Simulation summary

Crystal  Space group  Case  Functional  Remark  Result  observed
AlNiFrF₆  Imma  at T = 300 K  r2SCAN+U  -  lattice thermal conductivity (a) 2.9 W/(m K); lattice thermal conductivity (b) 1.9 W/(m K); lattice thermal conductivity (c) 1.9 W/(m K)  -
VSbO₄  P2₁/c  at T = 300 K  r2SCAN meta-GGA  -  lattice thermal conductivity 29 W/(m K); isotopically pure lattice thermal conductivity 29 W/(m K); lattice thermal conductivity in 100 nm grains 15 W/(m K); lattice thermal diffusivity 11 mm²/s; isochoric heat capacity 2.74 MJ/(m³ K); heat capacity weighted anharmonic linewidth percent of frequency 0.77  -
ZnCd₂S₃  Imm2  at T = 300 K  r2SCAN meta-GGA  -  lattice thermal conductivity (a) 11 W/(m K); lattice thermal conductivity (b) 9.2 W/(m K); lattice thermal conductivity (c) 10 W/(m K)  -
spinel FeYb₂S₄  -  at T = 300 K  r2SCAN meta-GGA  metallic, and in good metals electrons carry most of the heat; the lattice part leaves out scattering by electrons, so may be too high  lattice thermal conductivity 6.9 W/(m K); isotopically pure lattice thermal conductivity 7.0 W/(m K); lattice thermal conductivity in 100 nm grains 3.0 W/(m K); lattice thermal diffusivity 4.1 mm²/s; isochoric heat capacity 1.69 MJ/(m³ K); heat capacity weighted anharmonic linewidth percent of frequency 1.2  -
CuTm₂B₄O₁₀  P2₁/c  at T = 600 K  r2SCAN meta-GGA  -  lattice thermal conductivity 4.3 W/(m K); isotopically pure lattice thermal conductivity 4.4 W/(m K); lattice thermal conductivity in 100 nm grains 3.4 W/(m K); lattice thermal diffusivity 1.1 mm²/s; isochoric heat capacity 3.95 MJ/(m³ K); heat capacity weighted anharmonic linewidth percent of frequency 2.6  -
YCrSeO6  P-31c  at 600 K  r2SCAN+U  -  lattice thermal conductivity 6.1 W/(m K); isotopically pure lattice thermal conductivity 6.1 W/(m K); lattice thermal conductivity in 100 nm grains 4.9 W/(m K); lattice thermal diffusivity 1.9 mm²/s; isochoric heat capacity 3.29 MJ/(m³ K); heat capacity weighted anharmonic linewidth percent of frequency 1.8  -
AlCu₂BSe₄  I4̄  at T = 300 K  r2SCAN meta-GGA  -  lattice thermal conductivity (a) 4.9 W/(m K); lattice thermal conductivity (b) 4.9 W/(m K); lattice thermal conductivity (c) 5.3 W/(m K)  -
Ni3V2O8  Cmce  at 600 K  r2SCAN+U  -  lattice thermal conductivity 5.8 W/(m K); isotopically pure lattice thermal conductivity 5.9 W/(m K); lattice thermal conductivity in 100 nm grains 4.2 W/(m K); lattice thermal diffusivity 1.6 mm²/s; isochoric heat capacity 3.54 MJ/(m³ K); heat capacity weighted anharmonic linewidth percent of frequency 3.3  -
Al₂AuAgTe₄  I4̄  at T = 300 K  r2SCAN+rVV10  -  lattice thermal conductivity 0.45 W/(m K); isotopically pure lattice thermal conductivity 0.45 W/(m K); lattice thermal conductivity in 100 nm grains 0.39 W/(m K); lattice thermal diffusivity 0.35 mm²/s; isochoric heat capacity 1.31 MJ/(m³ K); heat capacity weighted anharmonic linewidth percent of frequency 7.7  -
W₂SnO₈  P2/c  at T = 300 K  r2SCAN meta-GGA  -  lattice thermal conductivity 9.0 W/(m K); isotopically pure lattice thermal conductivity 9.1 W/(m K); lattice thermal conductivity in 100 nm grains 4.8 W/(m K); lattice thermal diffusivity 3.7 mm²/s; isochoric heat capacity 2.41 MJ/(m³ K); heat capacity weighted anharmonic linewidth percent of frequency 1.4  -
NiAsO4  I41md  at 300 K  r2SCAN+U  -  lattice thermal conductivity 16 W/(m K); isotopically pure lattice thermal conductivity 16 W/(m K); lattice thermal conductivity in 100 nm grains 10 W/(m K); lattice thermal diffusivity 5.1 mm²/s; isochoric heat capacity 3.12 MJ/(m³ K); heat capacity weighted anharmonic linewidth percent of frequency 1.2  -
SrNi₂FeP₃O₁₂  Imma  at T = 600 K  r2SCAN+U  -  lattice thermal conductivity (a) 2.4 W/(m K); lattice thermal conductivity (b) 2.6 W/(m K); lattice thermal conductivity (c) 3.2 W/(m K)  -
Mo₂LaSrO₈  I4̄  at T = 300 K  r2SCAN+U  -  lattice thermal conductivity 3.1 W/(m K); isotopically pure lattice thermal conductivity 3.1 W/(m K); lattice thermal conductivity in 100 nm grains 2.4 W/(m K); lattice thermal diffusivity 1.4 mm²/s; isochoric heat capacity 2.24 MJ/(m³ K); heat capacity weighted anharmonic linewidth percent of frequency 2.4  -
Ba2CuO2Se  P4/mmm  at 600 K  r2SCAN meta-GGA  -  lattice thermal conductivity (a) 2.3 W/(m K); lattice thermal conductivity (b) 2.3 W/(m K); lattice thermal conductivity (c) 1.2 W/(m K)  -
In3AlO6  R-3  at 600 K  r2SCAN meta-GGA  -  lattice thermal conductivity (a) 6.2 W/(m K); lattice thermal conductivity (b) 6.2 W/(m K); lattice thermal conductivity (c) 5.1 W/(m K)  -
Li₄Be₃P₃O₁₂Br  P4̄3n  at T = 300 K  r2SCAN meta-GGA  -  lattice thermal conductivity 10 W/(m K); isotopically pure lattice thermal conductivity 10 W/(m K); lattice thermal conductivity in 100 nm grains 5.3 W/(m K); lattice thermal diffusivity 4.6 mm²/s; isochoric heat capacity 2.22 MJ/(m³ K); heat capacity weighted anharmonic linewidth percent of frequency 1.0  -
BiP₃O₉  P2₁/c  at T = 600 K  r2SCAN meta-GGA  -  lattice thermal conductivity (a) 0.94 W/(m K); lattice thermal conductivity (c) 0.95 W/(m K)  -
AlGaInSb₃  Imm2  at T = 600 K  r2SCAN+rVV10  -  lattice thermal conductivity 6.2 W/(m K); isotopically pure lattice thermal conductivity 6.2 W/(m K); lattice thermal conductivity in 100 nm grains 3.1 W/(m K); lattice thermal diffusivity 4.7 mm²/s; isochoric heat capacity 1.33 MJ/(m³ K); heat capacity weighted anharmonic linewidth percent of frequency 1.5  -
LaAl₃B₄O₁₂  R32  at T = 300 K  r2SCAN meta-GGA  -  lattice thermal conductivity 10 W/(m K); isotopically pure lattice thermal conductivity 10 W/(m K); lattice thermal conductivity in 100 nm grains 7.4 W/(m K); lattice thermal diffusivity 3.8 mm²/s; isochoric heat capacity 2.63 MJ/(m³ K); heat capacity weighted anharmonic linewidth percent of frequency 1.1  -
wurtzite GaSb  P63mc  at 300 K  r2SCAN+rVV10  -  lattice thermal conductivity (a) 31 W/(m K); lattice thermal conductivity (b) 31 W/(m K); lattice thermal conductivity (c) 27 W/(m K)  GaSb (F-43m): thermal conductivity = 40 W/(m K) (300 K); GaSb (zincblende, F-43m): thermal conductivity = 0.33 W/(cm K)
IrSbSe₄  C2/m  at T = 300 K  r2SCAN+rVV10  -  lattice thermal conductivity 17 W/(m K); isotopically pure lattice thermal conductivity 17 W/(m K); lattice thermal conductivity in 100 nm grains 9.2 W/(m K); lattice thermal diffusivity 10 mm²/s; isochoric heat capacity 1.64 MJ/(m³ K); heat capacity weighted anharmonic linewidth percent of frequency 0.48  -
aragonite-type EuCO₃  -  at T = 300 K  r2SCAN meta-GGA  -  lattice thermal conductivity (a) 2.5 W/(m K); lattice thermal conductivity (b) 2.9 W/(m K); lattice thermal conductivity (c) 2.7 W/(m K)  -
IrMnBaO₆  P312  at T = 600 K  r2SCAN+U  -  lattice thermal conductivity (a) 3.1 W/(m K); lattice thermal conductivity (b) 3.1 W/(m K); lattice thermal conductivity (c) 1.7 W/(m K)  -
Cu₂Mg₂Ca₃As₄  P3̄m1  at T = 600 K  r2SCAN meta-GGA  -  lattice thermal conductivity (a) 2.4 W/(m K); lattice thermal conductivity (b) 2.4 W/(m K); lattice thermal conductivity (c) 1.3 W/(m K)  -